Computed values

With DFT (r2SCAN), we obtain for Ac2CdOsO8 (space group P-1, #2) a volume of 14 Å³ per atom.
Calculations on CaZn5Te6 (space group P-31m, #162) with DFT (r2SCAN) yield a volume of 25 Å³ per atom.
With hybrid DFT (HSE06), we obtain for MgZrBi (space group P4/nmm, #129) a volume of 24 Å³ per atom.
Calculations on C5H7N11O6 (space group P-1) (at 2 GPa) with SCAN+rVV10 yield a volume of 9 Å³ per atom. When C5H7N11O6 (P-1) at ambient pressure is measured, the volume is 9.97 Å³/atom (150 K, diffraction).